First-principles data

## cesium potassium gold oxide (Cs₂KAuO₂) (space group P4₂/mnm)
r²SCAN+rVV10 shifted to the HSE06 gap results
refractive index at long wavelengths: 1.92
electronic permittivity: 3.68
refractive index at 589 nm: 2.00
birefringence at long wavelengths: 0.040
birefringence at 589 nm: 0.044
Abbe number: 14

## intermetallic YPd₄ZnAl₂ (space group R3̄m)
DFT (r2SCAN) results
unscreened plasma energy of free electrons: 5.52 eV
least unscreened plasma energy over polarisations: 4.49 eV
lowest plasmon: 12.49 eV
plasmonic quality −ε1/ε2 at 633 nm: 1.3
sunlight absorbed by an opaque piece: 29 %
daylight through a 10 nm film: 41 %

## tetradymite-type Bi₂Te₂Se, interstitial selenium, growth conditions giving the lowest defect formation energy
r²SCAN+rVV10 with HSE06 band edges results
remark: further charges may be stable
formation energy with Fermi level at valence band top (charge +2): 1.26 eV
formation energy with Fermi level at valence band top (charge +1): 1.48 eV
formation energy with Fermi level at valence band top (charge 0): 1.63 eV

## intermetallic Ti₄CuZn (space group P4/mmm)
hybrid DFT (HSE06) results
remark: without LO-TO splitting
top optical phonon: 304 cm-1

## BiPr₇O₈I₈ (space group P4mm)
DFT (r2SCAN) results
shear modulus: 17 GPa
Young's modulus: 42 GPa

## PtGe₂(010)/BaSrTi₂O₆(110) [perovskite (100)] interface
r²SCAN+rVV10 results
remark: this method failed a lab check: work of separation
work of separation: 1.12 J/m²

## potassium niobium molybdenum oxide (KNbMoO₆) (space group P3)
DFT (r2SCAN) results
electrons per atom (filled shells, K 3p): 6.0
band centre from the valence band top (filled shells, K 3p): -10.25 eV
electrons per atom (filled shells, Nb 4d): 2.5
band centre from the valence band top (filled shells, Nb 4d): -2.88 eV
electrons per atom (filled shells, Mo 4d): 3.3
band centre from the valence band top (filled shells, Mo 4d): -3.81 eV

## manganese bromide (MnBr₂) (space group P3̄m1)
r²SCAN+U+rVV10 results
quadrupole coupling size (Br): 24.2 MHz
highest NQR line (Br): 12.1 MHz

## Ba2Sr3O(O2)4 (space group P1)
DFT (r2SCAN) results
net moment: 0.00 μB/atom

## indium gallium aluminum arsenide (InGaAlAs₃) (space group C2)
DD-r²SCANH results
calculated widest gap near the Fermi level: 1.492 eV
calculated gap between filled and empty levels: 1.492 eV

## intermetallic La₂ScPt₃Ga₄ (space group P4̄m2)
DFT (r2SCAN) results
colour CIELAB (L*): 78
colour CIELAB (a*): 2
colour CIELAB (b*): 6
colour CIELAB (C*): 6

## AlAgPo₂ (space group I4̄2d)
HSE06+D3 results
net moment: 0.00 μB/atom

## intermetallic AlRuPdIn (space group F4̄3m)
hybrid DFT (HSE06) results
lowest optical phonon at the zone centre (negative if imaginary): 160.5 cm⁻¹

## intermetallic Pd₈Ga₂Al (space group Immm)
DFT (r2SCAN) results
resistivity times mean free path along worst axis: 18.4 ×10⁻¹⁶ Ω m²

## In6GaP7 (space group R3m)
PET-MAD-S 1.6 (machine-learned potential) results
energy of formation: -0.38 eV/atom

## CsRbLiInH6 (space group P3m1), +1.6% biaxial strain in the (0001) plane, other dimensions held
HISS+SOC results
calculated smallest direct gap: 3.005 eV

## praseodymium cobaltite (PrCoO₃) (space group Cmcm)
r²SCAN+U results
volume: 14.7 Å³/atom
experiment: PrCoO3 (Pm-3m): volume 10.80 Å³/atom (diffraction)

## TiAs₂Te₆ (space group C2/m)
r²SCAN+rVV10 results
states at the Fermi level: 0.45 per eV per atom

## C6H8CoO4 (space group C2/c)
r²SCAN+rVV10 results
effective density of valence states at 300 K: 3.1e+20 per cm³
distance to the next valence band of its spin: 0.14 eV
distance to the valence top of the other spin: 0.63 eV

## ThCu4Al8 (space group I4/mmm)
DFT (r2SCAN) results
quadrupole coupling size (Cu): 11.1 MHz
highest NQR line (Cu): 6.06 MHz

## orthorhombic samarium chromite
optB88-vdW results
remark: in its own antiferromagnetic order; 4f moments left out
net moment: 0.00 μB/atom

## calcium lanthanum selenide (Ca₃LaSe₄) (space group Cmmm), -0.75% uniaxial deformation along [010]
DFT (r2SCAN) results
longest distance from La to its first shell of neighbours: 3.034 Å
mean transverse strain: 0.097 %

## intermetallic Cs₃Na₃Bi₂ (space group P3m1)
r²SCAN+rVV10 results
electron density of states mass: 0.12 m_e
effective density of conduction states at 300 K: 1e+18 per cm³
distance to the next conduction band: 1.63 eV
hole mass: 5.2 m_e
hole density of states mass: 10 m_e
effective density of valence states at 300 K: 8.1e+20 per cm³

## ZnPtO3 (space group R-3)
r²SCAN shifted to the HSE06 gap results
refractive index at long wavelengths: 2.46
electronic permittivity: 6.07
refractive index at 589 nm: 2.59
birefringence at long wavelengths: 0.108
birefringence at 589 nm: 0.112
Abbe number: 15